{"formula": "RbVOF3 (Pbam, 24 atoms per cell, single crystal, 173 K, single-crystal X-ray diffraction)", "source": "lab-measured", "unit-cell volume": "388.6 Å³, or 16.19 Å³ per atom"}
{"formula": "KSrPS4 (Pnma, 28 atoms per cell, 220 K, diffraction)", "source": "lab-measured", "unit-cell volume": "731.2 Å³, or 26.11 Å³ per atom"}
{"formula": "NiS2 (pyrite type, Pa-3, 12 atoms per cell)", "source": "lab-measured", "unit-cell volume": "182.3 Å³, or 15.19 Å³ per atom"}
{"formula": "K3ScMo3O12 (Pca21, 76 atoms per cell, diffraction)", "source": "lab-measured", "unit-cell volume": "1382 Å³, or 18.18 Å³ per atom"}
{"formula": "BaCe(CO3)2F (huanghoite, R-3m, hexagonal axes, Z = 6, natural mineral, Ce about half of the rare earths, electron diffraction)", "source": "lab-measured", "unit-cell volume": "859.3 Å³, or 13.02 Å³ per atom"}
{"formula": "Sr2Li2AlP3O12 (P21/c, 80 atoms per cell, 293 K, diffraction)", "source": "lab-measured", "unit-cell volume": "942.5 Å³, or 11.78 Å³ per atom"}
{"formula": "CoFe2O4 (spinel, Fd-3m, 56 atoms per cell, ceramic, XRD)", "source": "lab-measured", "unit-cell volume": "589.5 Å³, or 10.53 Å³ per atom"}
{"formula": "NbN (P-6m2, Z = 1, diffraction)", "source": "lab-measured", "unit-cell volume": "20.88 Å³, or 10.44 Å³ per atom"}
{"formula": "Eu3OsO7 (Cmcm, Z = 4, diffraction)", "source": "lab-measured", "unit-cell volume": "591.1 Å³, or 13.43 Å³ per atom"}
{"formula": "BaCrF6 (R-3m, hexagonal axes, Z = 3, diffraction)", "source": "lab-measured", "unit-cell volume": "331.9 Å³, or 13.83 Å³ per atom"}
{"formula": "RbPrTe4 (P4/nbm, 12 atoms per cell, diffraction)", "source": "lab-measured", "unit-cell volume": "436.7 Å³, or 36.39 Å³ per atom"}
{"formula": "KZr2P3O12 (NASICON (NZP) type, R-3c, hexagonal axes, Z = 6, powder)", "source": "lab-measured", "unit-cell volume": "1567 Å³, or 14.51 Å³ per atom"}
{"formula": "H4C6BrClO (I41/a, 208 atoms per cell, 296 K, diffraction)", "source": "lab-measured", "unit-cell volume": "2816 Å³, or 13.54 Å³ per atom"}
{"formula": "FeH4SO6 (Pccn, 48 atoms per cell, 293 K, diffraction)", "source": "lab-measured", "unit-cell volume": "440.2 Å³, or 9.17 Å³ per atom"}
{"formula": "NbSe2Br2 (P-1, Z = 2, diffraction)", "source": "lab-measured", "unit-cell volume": "260.8 Å³, or 26.08 Å³ per atom"}
{"formula": "VOF3 (P21/c, 20 atoms per cell, 183 K, diffraction)", "source": "lab-measured", "unit-cell volume": "260.4 Å³, or 13.02 Å³ per atom"}
{"formula": "CoSi2 (fluorite, Fm-3m, 12 atoms per cell, 298 K)", "source": "lab-measured", "unit-cell volume": "154.4 Å³, or 12.87 Å³ per atom"}
{"formula": "H12PdC6S3I2 (P212121, 96 atoms per cell, 296 K, diffraction)", "source": "lab-measured", "unit-cell volume": "1253 Å³, or 13.05 Å³ per atom"}
{"formula": "Al (Fm-3m, 4 atoms per cell, 298 K)", "source": "lab-measured", "unit-cell volume": "66.38 Å³, or 16.60 Å³ per atom"}
{"formula": "Y3Ir (cementite Fe3C-type orthorhombic, Pnma, Z = 4, Pnma setting, powder XRD)", "source": "lab-measured", "unit-cell volume": "430.5 Å³, or 26.91 Å³ per atom"}
{"formula": "TaC (rock-salt (B1), Fm-3m, 8 atoms per cell, most probable value of several determinations)", "source": "lab-measured", "unit-cell volume": "88.42 Å³, or 11.05 Å³ per atom"}
{"formula": "TiC (fcc, Fm-3m, Z = 4)", "source": "lab-measured", "unit-cell volume": "81.18 Å³, or 10.15 Å³ per atom"}
{"formula": "TiH2 (Fm-3m, Z = 4, powder, 295 K, X-ray diffraction)", "source": "lab-measured", "unit-cell volume": "88.3 Å³, or 7.36 Å³ per atom"}
{"formula": "Ni2B (CuAl2 type, I4/mcm, 12 atoms per cell)", "source": "lab-measured", "unit-cell volume": "105.7 Å³, or 8.81 Å³ per atom"}
{"formula": "SrH12Cl2O6 (P321, Z = 1, diffraction)", "source": "lab-measured", "unit-cell volume": "226.3 Å³, or 10.78 Å³ per atom"}
{"formula": "Ti2O3 (corundum, R-3c, hexagonal axes, 30 atoms per cell, 296 K, X-ray diffraction)", "source": "lab-measured", "unit-cell volume": "313.5 Å³, or 10.45 Å³ per atom"}
{"formula": "YSiNO2 (C2/c, 120 atoms per cell, 296 K, diffraction)", "source": "lab-measured", "unit-cell volume": "1552 Å³, or 12.93 Å³ per atom"}
{"formula": "IrNb3 (A15, Pm-3n, Z = 2)", "source": "lab-measured", "unit-cell volume": "135.7 Å³, or 16.96 Å³ per atom"}
{"formula": "BaB2H2O5 (P2/c, Z = 6, 293 K, diffraction)", "source": "lab-measured", "unit-cell volume": "594.3 Å³, or 9.91 Å³ per atom"}
{"formula": "NdAuIn (Fe2P type, P-62m, Z = 3)", "source": "lab-measured", "unit-cell volume": "212.8 Å³, or 23.64 Å³ per atom"}
{"formula": "ErCuTe2BrO6 (P21/c, 44 atoms per cell, 293 K, diffraction)", "source": "lab-measured", "unit-cell volume": "742.7 Å³, or 16.88 Å³ per atom"}
{"formula": "CdP2O6 (Pbca, Z = 8, diffraction)", "source": "lab-measured", "unit-cell volume": "926.2 Å³, or 12.86 Å³ per atom"}